Compound  Symmetry  Case  Method  Magnetic moment per atom [μB/atom]  experimental value
Ni₂SnO₄ (nickel tin oxide)  Fd3̄m, #227  in the Ni₂GeO₄ lattice  mBEEF  0.57  -
Co2MnGe  Fm-3m  -  LAK  1.31  saturation moment per atom = 1.27 μB (low temperature compared to Tc, SQUID magnetometry)
hexagonal FeGe  P6/mmm  -  PBEsol  0.64  FeGe (cubic B20, P213): saturation moment per atom = 0.5 μB
CoCrV₄O₁₂ (cobalt chromium vanadium oxide)  P1, #1  -  r2SCAN+U  0.06  -